First-principles data

trigonal CaZn7O8 [P3m1], at 300 kelvin
functional: r2SCAN
κph ∥ a: 12 W/m-K
κL along b: 12 W/m-K
c-axis lattice thermal conductivity: 13 W/m-K

Ca2HfTiO6 [P21/c], at 300 K
functional: r2SCAN
κph ∥ a: 4.2 W/m-K
κL along b: 3.9 W/m-K
c-axis lattice thermal conductivity: 4.0 W/m-K

AgScP2O7 [C2], at 600 K
functional: r2SCAN
κph ∥ a: 1.7 W/m-K
κL along b: 1.2 W/m-K
c-axis lattice thermal conductivity: 1.8 W/m-K

monoclinic Ga2AlVO6 [C2/c], at 600 kelvin
functional: r²SCAN+U
lattice contribution to the thermal conductivity: 10 W/m-K
isotopically pure lattice thermal conductivity: 10 W/m-K
lattice thermal conductivity at a grain size of 100 nm: 6.2 W/m-K
phononic thermal diffusivity: 2.8 mm²/s
CV per unit volume: 3.64 MJ/(m³ K)
mode-heat-capacity-weighted average anharmonic linewidth as a percentage of frequency: 1.8

rhombohedral CdAl4P4Se [R3m], at 300 kelvin
functional: r2SCAN
κph ∥ a: 22 W/m-K
κL along b: 22 W/m-K
c-axis lattice thermal conductivity: 5.3 W/m-K

tetragonal Ca2PtN2 [I4/mmm], at 600 kelvin
functional: r2SCAN
lattice contribution to the thermal conductivity: 4.6 W/m-K
isotopically pure lattice thermal conductivity: 4.6 W/m-K
lattice thermal conductivity at a grain size of 100 nm: 3.1 W/m-K
phononic thermal diffusivity: 1.9 mm²/s
CV per unit volume: 2.45 MJ/(m³ K)
mode-heat-capacity-weighted average anharmonic linewidth as a percentage of frequency: 3.0

Rh2O3(II)-type aluminum oxide, at 300 kelvin
functional: r2SCAN
κph ∥ a: 20 W/m-K
κL along b: 23 W/m-K
c-axis lattice thermal conductivity: 20 W/m-K
experiment: Al2O3 (corundum, R-3c): thermal conductivity = 0.3 W/(cm K) (in the basal plane, 298 K); Al2O3 (α (sapphire), R-3c): thermal conductivity = 35 W/(m K) (single crystal, along c)

orthorhombic IrPTe [Pbca], at 300 kelvin
functional: r2SCAN
lattice contribution to the thermal conductivity: 25 W/m-K
isotopically pure lattice thermal conductivity: 27 W/m-K
lattice thermal conductivity at a grain size of 100 nm: 11 W/m-K
phononic thermal diffusivity: 13 mm²/s
CV per unit volume: 1.96 MJ/(m³ K)
mode-heat-capacity-weighted average anharmonic linewidth as a percentage of frequency: 0.20

CrVO4-type InPO4 [Cmcm], at 300 K
functional: r2SCAN
lattice contribution to the thermal conductivity: 10 W/m-K
isotopically pure lattice thermal conductivity: 10 W/m-K
lattice thermal conductivity at a grain size of 100 nm: 6.0 W/m-K
phononic thermal diffusivity: 4.6 mm²/s
CV per unit volume: 2.25 MJ/(m³ K)
mode-heat-capacity-weighted average anharmonic linewidth as a percentage of frequency: 1.7

wurtzite-stannite CCdTS, at 300 kelvin
functional: r2SCAN
κph ∥ a: 6.1 W/m-K
κL along b: 4.8 W/m-K
c-axis lattice thermal conductivity: 5.8 W/m-K

Ni2HfGeO6 [R3], at 600 K
functional: r²SCAN+U
κph ∥ a: 5.2 W/m-K
κL along b: 5.2 W/m-K
c-axis lattice thermal conductivity: 5.5 W/m-K

rhombohedral SiAsSe3 [R-3], at 300 kelvin
functional: r²SCAN+rVV10
lattice contribution to the thermal conductivity: 1.8 W/m-K
isotopically pure lattice thermal conductivity: 1.8 W/m-K
lattice thermal conductivity at a grain size of 100 nm: 1.3 W/m-K
phononic thermal diffusivity: 1.2 mm²/s
CV per unit volume: 1.47 MJ/(m³ K)
mode-heat-capacity-weighted average anharmonic linewidth as a percentage of frequency: 2.3

orthorhombic YbB2O4 [Pbcn], at 300 kelvin
functional: r2SCAN
κph ∥ a: 1.9 W/m-K
κL along b: 8.1 W/m-K
c-axis lattice thermal conductivity: 1.5 W/m-K

monoclinic sodium zinc orthosilicate [Pc], at 300 kelvin
functional: r2SCAN
κph ∥ a: 5.0 W/m-K
κL along b: 4.2 W/m-K
c-axis lattice thermal conductivity: 5.8 W/m-K

monoclinic lithium orthoborate [P21/c], at 300 kelvin
functional: r2SCAN
κph ∥ a: 8.0 W/m-K
κL along b: 6.0 W/m-K
c-axis lattice thermal conductivity: 8.0 W/m-K

monoclinic Ba2SiO2S2 [P21/m], at 600 kelvin
functional: r2SCAN
κph ∥ a: 0.93 W/m-K
κL along b: 1.6 W/m-K
c-axis lattice thermal conductivity: 0.92 W/m-K

orthorhombic AsPO5 [P212121], at 300 kelvin
functional: r2SCAN
lattice contribution to the thermal conductivity: 9.5 W/m-K
isotopically pure lattice thermal conductivity: 9.5 W/m-K
lattice thermal conductivity at a grain size of 100 nm: 6.1 W/m-K
phononic thermal diffusivity: 4.2 mm²/s
CV per unit volume: 2.27 MJ/(m³ K)
mode-heat-capacity-weighted average anharmonic linewidth as a percentage of frequency: 0.97

monoclinic PrHo3S6 [P21/m], at 300 kelvin
functional: r2SCAN
lattice contribution to the thermal conductivity: 3.5 W/m-K
isotopically pure lattice thermal conductivity: 3.5 W/m-K
lattice thermal conductivity at a grain size of 100 nm: 2.3 W/m-K
phononic thermal diffusivity: 2.2 mm²/s
CV per unit volume: 1.63 MJ/(m³ K)
mode-heat-capacity-weighted average anharmonic linewidth as a percentage of frequency: 1.8

2H-molybdenum diselenide, at 600 kelvin
functional: r²SCAN+rVV10
lattice contribution to the thermal conductivity: 16 W/m-K
isotopically pure lattice thermal conductivity: 17 W/m-K
lattice thermal conductivity at a grain size of 100 nm: 9.2 W/m-K
phononic thermal diffusivity: 8.2 mm²/s
CV per unit volume: 1.94 MJ/(m³ K)
mode-heat-capacity-weighted average anharmonic linewidth as a percentage of frequency: 0.72

orthorhombic cerium thioborate [Pna21], at 300 kelvin
functional: r2SCAN
κph ∥ a: 1.0 W/m-K
κL along b: 1.2 W/m-K
c-axis lattice thermal conductivity: 1.9 W/m-K

trigonal Ba3ZrSn2O9 [P-3m1], at 300 kelvin
functional: r2SCAN
lattice contribution to the thermal conductivity: 7.4 W/m-K
isotopically pure lattice thermal conductivity: 7.4 W/m-K
lattice thermal conductivity at a grain size of 100 nm: 5.2 W/m-K
phononic thermal diffusivity: 3.1 mm²/s
CV per unit volume: 2.38 MJ/(m³ K)
mode-heat-capacity-weighted average anharmonic linewidth as a percentage of frequency: 2.0

orthorhombic LaYTe3 [Cmcm], at 600 kelvin
functional: r²SCAN+rVV10
lattice contribution to the thermal conductivity: 0.73 W/m-K
isotopically pure lattice thermal conductivity: 0.73 W/m-K
lattice thermal conductivity at a grain size of 100 nm: 0.64 W/m-K
phononic thermal diffusivity: 0.60 mm²/s
CV per unit volume: 1.22 MJ/(m³ K)
mode-heat-capacity-weighted average anharmonic linewidth as a percentage of frequency: 5.1

skutterudite cobalt triarsenide, at 600 kelvin
functional: r2SCAN
lattice contribution to the thermal conductivity: 11 W/m-K
isotopically pure lattice thermal conductivity: 11 W/m-K
lattice thermal conductivity at a grain size of 100 nm: 6.2 W/m-K
phononic thermal diffusivity: 4.7 mm²/s
CV per unit volume: 2.35 MJ/(m³ K)
mode-heat-capacity-weighted average anharmonic linewidth as a percentage of frequency: 0.57

LaNiO2(O2) [P-1], at 300 K
functional: r²SCAN+U
lattice contribution to the thermal conductivity: 7.2 W/m-K
isotopically pure lattice thermal conductivity: 7.2 W/m-K
lattice thermal conductivity at a grain size of 100 nm: 5.2 W/m-K
phononic thermal diffusivity: 2.9 mm²/s
CV per unit volume: 2.48 MJ/(m³ K)
mode-heat-capacity-weighted average anharmonic linewidth as a percentage of frequency: 2.5

monoclinic yttrium disulfide [P21/c], at 300 kelvin
functional: r2SCAN
κph ∥ a: 2.7 W/m-K
κL along b: 3.1 W/m-K
c-axis lattice thermal conductivity: 2.8 W/m-K

trigonal CaZn2P2 [P-3m1], at 300 kelvin
functional: r2SCAN
lattice contribution to the thermal conductivity: 6.3 W/m-K
isotopically pure lattice thermal conductivity: 6.5 W/m-K
lattice thermal conductivity at a grain size of 100 nm: 3.9 W/m-K
phononic thermal diffusivity: 3.2 mm²/s
CV per unit volume: 2.00 MJ/(m³ K)
mode-heat-capacity-weighted average anharmonic linewidth as a percentage of frequency: 2.4
experiment: thermal conductivity = 3.3 W/(m K) (295 K, experimental lattice thermal conductivity)

monoclinic Ba2MoO3F4 [Cc], at 300 kelvin
functional: r2SCAN
lattice contribution to the thermal conductivity: 1.2 W/m-K
isotopically pure lattice thermal conductivity: 1.2 W/m-K
lattice thermal conductivity at a grain size of 100 nm: 1.1 W/m-K
phononic thermal diffusivity: 0.56 mm²/s
CV per unit volume: 2.22 MJ/(m³ K)
mode-heat-capacity-weighted average anharmonic linewidth as a percentage of frequency: 4.9

rhombohedral Mn2InCr3Se8 [R-3m], at 600 kelvin
functional: r2SCAN
κph ∥ a: 3.2 W/m-K
κL along b: 3.2 W/m-K
c-axis lattice thermal conductivity: 3.2 W/m-K

Bi4Ta2O11 [P-1], at 300 K
functional: r2SCAN
lattice contribution to the thermal conductivity: 1.5 W/m-K
isotopically pure lattice thermal conductivity: 1.5 W/m-K
lattice thermal conductivity at a grain size of 100 nm: 1.4 W/m-K
phononic thermal diffusivity: 0.66 mm²/s
CV per unit volume: 2.34 MJ/(m³ K)
mode-heat-capacity-weighted average anharmonic linewidth as a percentage of frequency: 6.1

orthorhombic SrSi2O5 [Cmce], at 600 kelvin
functional: r2SCAN
lattice contribution to the thermal conductivity: 3.4 W/m-K
isotopically pure lattice thermal conductivity: 3.5 W/m-K
lattice thermal conductivity at a grain size of 100 nm: 3.0 W/m-K
phononic thermal diffusivity: 0.97 mm²/s
CV per unit volume: 3.54 MJ/(m³ K)
mode-heat-capacity-weighted average anharmonic linewidth as a percentage of frequency: 3.3

monoclinic niobium tetrabromide [C2/m], at 600 kelvin
functional: r²SCAN+rVV10
κph ∥ a: 0.35 W/m-K
κL along b: 2.0 W/m-K
c-axis lattice thermal conductivity: 0.35 W/m-K

rhombohedral PbSb2Te4 [R-3m], at 300 kelvin
functional: r²SCAN+rVV10
lattice contribution to the thermal conductivity: 1.1 W/m-K
isotopically pure lattice thermal conductivity: 1.1 W/m-K
lattice thermal conductivity at a grain size of 100 nm: 0.88 W/m-K
phononic thermal diffusivity: 0.87 mm²/s
CV per unit volume: 1.23 MJ/(m³ K)
mode-heat-capacity-weighted average anharmonic linewidth as a percentage of frequency: 3.9